monoclinic LiSrB3S6 (Cc, No. 9) by r2SCAN -> mean Bader charge (Li) 0.90 e, mean Bader charge (Sr) 1.59 e, mean Bader charge (B) 1.78 e, mean Bader charge (S) -1.31 e
trigonal Ca6N3HBr2 (P-3m1, No. 164) by r2SCAN -> nearest neighbours (Ca–N) 2.44 Å, nearest neighbours (Ca–H) 2.68 Å, nearest neighbours (Ca–Br) 3.07 Å
trigonal LiInPaCl6 (P-31c, No. 163) by r2SCAN+rVV10 -> quadrupole coupling size (In) 16.6 MHz, highest NQR line (In) 2.77 MHz, field gradient Vzz (Cl) -3.04 ×10²¹ V/m², field gradient's asymmetry (Cl) 0.97, quadrupole coupling size (Cl) 6.01 MHz, highest NQR line (Cl) 3.44 MHz
triclinic Pb2Mn2CrO9 (P-1, No. 2) by r2SCAN+U -> net moment 0.4 μB per atom
tetragonal aluminium phosphate (I-4, No. 82) by r2SCAN -> isochoric specific heat at 298 K 0.737 J/(g K)
Ag3PdBr7 (Cm) by HSE06 -> calculated band gap 0.8 eV
rhombohedral CuNi2SbO6 (R3, No. 146) by r2SCAN+U -> energy above hull 52 meV/atom, density 6.44 g/cm³, formation energy with spin-orbit coupling -1.222 eV/atom
monoclinic Mn2Au8Al (C2/m, No. 12) by r2SCAN -> volume 17 Å³ per atom
Cs2MgCl4 (Pnma) by r2SCAN+rVV10 -> isochoric specific heat at 298 K 0.383 J/(g K)
rhombohedral magnesium metasilicate (R3c, No. 161) by PBEsol (remark: without LO-TO splitting) -> top optical phonon 831 cm⁻¹ [experimental value: MgSiO3 (R-3): highest zone-centre phonon 802 cm⁻¹ (powder, 293 K, Raman spectroscopy)]
La2W3O12 (C2/c), holes by r2SCAN + SOC (remark: The holes are so heavy that they may hop rather than move in bands, which the calculation assumes) -> Seebeck coefficient at 600 K (doping 1e+18 per cm³) 794 μV/K, Seebeck coefficient at 600 K (doping 1e+19 per cm³) 595 μV/K, Seebeck coefficient at 600 K (doping 1e+20 per cm³) 397 μV/K, Seebeck coefficient at 600 K (doping 1e+21 per cm³) 202 μV/K
rhombohedral Ag2F3 (R-3c, No. 167) by r2SCAN -> magnetisation 0.15 T, spin polarisation at Fermi level -100 %
Mn(OH)Br (P63mc) by r2SCAN+U+rVV10 -> field gradient Vzz (Br) 10.3 ×10²¹ V/m², field gradient's asymmetry (Br) 0.00, quadrupole coupling size (Br) 77.0 MHz, highest NQR line (Br) 38.5 MHz
orthorhombic MnIr3Zn2 (Cmmm, No. 65) by r2SCAN -> sizes of spin moments (with spin-orbit coupling, Mn) 3.34 μB
tetragonal In9Ga2Sn (P4/mmm, No. 123) by r2SCAN -> states at Fermi level with spin-orbit coupling 0.43 per eV per atom
monoclinic NaH2AsO4·H2O (1 0 1) surface (P21/m, No. 11), terminated by half a plane of H over 2 O by r2SCAN+rVV10 -> surface energy 0.3 J/m²
Cs2Ag(CO3)2 (C2/m) by r2SCAN -> distance to the next valence band of its spin 0.53 eV
hexagonal vanadium monoxide (P63/mmc, No. 194) by r2SCAN -> density 5.70 g/cm³, energy above competing phases 25 meV/atom [experimental value: VO (rock salt, Fm-3m): density 5.55 g/cm³ (298.15 K, highly defective lattice, about 15% below X-ray density, pyknometry)]
tetragonal Sc2IrPd (P4/mmm, No. 123), 193Ir Mössbauer parameters by r2SCAN -> isomer shift against Ir metal (Ir) 1.35 mm/s
monoclinic Cu2ZnIn2S5 (Cm, No. 8), As atom occupying a S lattice site by r2SCAN, against HSE06's band edges -> defect's acceptor level, above the valence-band top 0.73 eV, defect's deepest level, from the nearer band edge 0.43 eV, peak of the defect's emission 0.59 eV, defect's classical barrier to capture 0.67 eV
cubic TiTaMoRh (F-43m, No. 216) by r2SCAN (remark: doubtful) -> density of states within about 0.2 eV of the Fermi level 0.424 states/eV per atom
trigonal Np2H2IBr3 (P3m1, No. 156) by r2SCAN+rVV10 -> volume 25 Å³ per atom
cubic ordered Sr0.25Ca0.75O (Pm-3m, No. 221) by r2SCAN -> electronic permittivity by r2SCAN 3.53
orthorhombic ZrPt5 (Cmmm, No. 65) by r2SCAN -> states at the Fermi level 0.65 per eV per atom